First-principles data

Calculations on monoclinic lithium molybdenum oxide (LiMo$_4$O$_8$) in Pm with r2SCAN+U yield a volume of 12.2 A^3/atom.
With Stillinger-Weber (force field), we obtain for CdHgZn2Se4 in Pm a volume of 25.2 A^3/atom.
With r²SCAN, we obtain for orthorhombic francium copper oxide (Fr$_5$Cu$_4$O$_9$) in Immm a volume of 23.7 A^3/atom.
Calculations on zircon-type LuVO$_4$ in I4$_1$/amd with LDA yield a volume of 12.2 A^3/atom. In experiments on LuVO4 (I41/amd), the volume is 12.80 Å³/atom (298 K, diffraction).
With r2SCAN+D3(BJ), we obtain for rock-salt KCl in Fm-3m (at 2 GPa) a volume of 27.9 A^3/atom. In the lab, KCl (Fm-3m) at ambient pressure shows a volume of 31.15 Å³/atom (diffraction).
Calculations on In2Ga2AlSb5 in C2221 with GGA-PBEsol (remark: doubtful: it relaxed to a cell whose proportions differ from the given one's by over 8%) yield a volume of 31.1 A^3/atom.
With r2SCAN+rVV10, we obtain for monoclinic Sb$_2$TeSe$_2$ in P2$_1$/m a volume of 30.4 A^3/atom. Measurements on Sb2TeSe2 (R3m) find a volume of 28.79 Å³/atom (diffraction).
Calculations on orthorhombic zirconium germanide (ZrGe$_3$) in Cmcm with r2SCAN+rVV10 yield a volume of 18.2 A^3/atom.
Calculations on trigonal Os$_2$PtBe intermetallic in P3m1 (spin-restricted) with r²SCAN yield a volume of 13.1 A^3/atom.
Calculations on rhombohedral Y$_2$ZnN$_2$S in R-3m with GGA-PBEsol yield a volume of 17.7 A^3/atom.
With r²SCAN, we obtain for monoclinic vanadium oxide (V$_2$O$_5$) in C2 a volume of 10.3 A^3/atom. Measurements on V2O5 (Pmmn) find a volume of 12.91 Å³/atom (diffraction).
Calculations on LiNO3·H2O in P1 with vdW-DF3-opt2 yield a volume of 10.0 A^3/atom.
With PET-MAD-S 1.6 (machine-learned potential), we obtain for stishovite (SiO2) in P42/mnm (at 7.5 GPa) a volume of 7.6 A^3/atom. Measurements on SiO2 (P42/mnm) at ambient pressure find a volume of 7.75 Å³/atom (diffraction).
With PET-OMAD-S (machine-learned potential), we obtain for cubic Na$_3$Li intermetallic in Fm-3m a volume of 32.2 A^3/atom.
Calculations on cubic La$_4$Rh$_3$ intermetallic in I-43d with r²SCAN yield a volume of 25.9 A^3/atom. Experimentally, it has a volume of 25.70 Å³/atom (diffraction).
Calculations on rhombohedral BeZnSeTe in R3m with PET-MAD-S 1.6 (machine-learned potential) yield a volume of 22.6 A^3/atom.
Calculations on triclinic Ni$_7$In$_2$Si$_8$O$_{26}$ in P1 with r2SCAN+U yield a volume of 10.2 A^3/atom.
Calculations on alpha-Sn in Fd-3m with GFN1-xTB (tight binding) yield a volume of 34.4 A^3/atom. When it is measured, the volume is 34.19 Å³/atom (diffraction).
Calculations on indium phosphide (InP) (-1.5% uniaxial strain parallel to [001]) with PET-OMat-S (machine-learned potential) yield a volume of 26.3 A^3/atom. When unstrained InP (F-43m) is measured, the volume is 25.41 Å³/atom (diffraction).
With r2SCAN+rVV10, we obtain for orthorhombic Li$_2$Si$_5$O$_{11}$ in Aem2 a volume of 12.3 A^3/atom.
Calculations on Al3P2As in Imm2 with LDA yield a volume of 20.9 A^3/atom.
With r²SCAN, we obtain for cubic ReTeS in F-43m a volume of 21.7 A^3/atom. Experiment gives it a volume of 21.11 Å³/atom (296 K, diffraction).
Calculations on cubic CoNi$_3$Al$_4$ intermetallic in Im-3m with PET-OMat-S (machine-learned potential) yield a volume of 11.9 A^3/atom.
With r²SCAN, we obtain for tetragonal Zr$_2$Os intermetallic in I4/mcm a volume of 20.5 A^3/atom.